Simulation summary

* In3GaP2As2 (Amm2): HSE06 theoretical band gap Eg 0.77 eV
* amorphous Fe56B27Ge11C6: r²SCAN (remark: a learned potential made the glass) density (d) 7.014 g cm⁻³, mean coordination number 10.98, average bond length d_avg 2.390 angstrom, ΔE_form 0.107 eV atom⁻¹
* HgPbSr (P63mc): r²SCAN Re(ε) at 633 nm 1.7, ε″(633 nm) 37
* CsKSSe (P3m1): r2SCAN+rVV10 E above hull 30 meV/atom, crystal binding energy relative to isolated atoms 2.99 eV atom⁻¹, theoretical density 3.18 g cm⁻³
* InGa2O3N (C2/m): HSE06 magnetic moment per atom 0.00 μB/atom
* La11O24Y5 (C2), conduction-band electrons: r2SCAN + SOC 900 K Seebeck coefficient when doped to 1e+18 carriers per cubic centimeter -584 uV/K, 900 K Seebeck coefficient when doped to 1e+19 carriers per cubic centimeter -387 uV/K, 900 K Seebeck coefficient when doped to 1e+20 carriers per cubic centimeter -198 uV/K, 900 K Seebeck coefficient when doped to 1e+21 carriers per cubic centimeter -43 uV/K
* Cr2IrPt (Pmm2): r²SCAN worst-axis ρ0λ 15.3 ×10⁻¹⁶ Ω m²
* Ag4Sc5Si6 (Immm): r²SCAN occupation n_3d per Sc atom 1.9, centroid of the occupied Sc 3d PDOS (EF = 0) -2.24 eV, occupation n_4d per Ag atom 9.7, centroid of the occupied Ag 4d PDOS (EF = 0) -6.12 eV, occupation n_3p per Si atom 3.3, centroid of the occupied Si 3p PDOS (EF = 0) -3.60 eV
* C10H4N2S2 (P21/c), +3% biaxial strain in the (010) plane: HSE06+D3(BJ) cell volume per atom 12.7 Å³/atom [experiment: unstrained C10H4N2S2 (P21/c): volume 12.86 Å³/atom (293 K, diffraction)]
* AlBGa2N4 (R3m): HSE06 E_f -0.69 eV atom⁻¹
* Sr2Nb2O7 (strontium pyroniobate) (C2/m): r²SCAN average Sr-site bond length (6 nearest neighbors) 2.489 angstrom
* AuMg3Zn8 (R3m), Ga_Zn center (site 2 of 4), 12.5% Ga doping: GGA-PBEsol average DOS within approximately ±0.4 eV of the Fermi level 0.252 states/eV per atom